According to HSEsol, In3GaPSb3 in R3m has a cell volume per atom of 30.1 Å³/atom.

According to r2SCAN+rVV10, K3Mg3Co5Ir4O24 in P312, no. 149 has a cell volume per atom of 14.3 Å³/atom.

According to DFT-r2SCAN, Ca3RuO6 in R-3, no. 148 has a cell volume per atom of 13.7 Å³/atom.

Experiment gives C10H10Au2Cl2N2O2 (P-1) a volume of 12.81 Å³/atom (150 K, diffraction). At the rVV10 level, C10H10Au2Cl2N2O2 in P-1, no. 2 shows a cell volume per atom of 12.6 Å³/atom.

At the PET-OMAD-S (machine-learned potential) level, Sr2Mg2ZnHg3Si4 in Cm, no. 8 (Cm ordered phase, 50% dissimilar pairs) shows a cell volume per atom of 21.3 Å³/atom.

At the DFT-r2SCAN level, Al2TaNbO8 in P2 shows a cell volume per atom of 10.0 Å³/atom.

At the DFT-r2SCAN level, GdFe2 in F-43m, no. 216 (remark: doubtful) shows a cell volume per atom of 16.6 Å³/atom.

Measurements on CdSe (P63mc) find a volume of 28.05 Å³/atom (diffraction). At the DFT-r2SCAN level, zinc-blende CdSe in F-43m, no. 216 shows a cell volume per atom of 28.9 Å³/atom.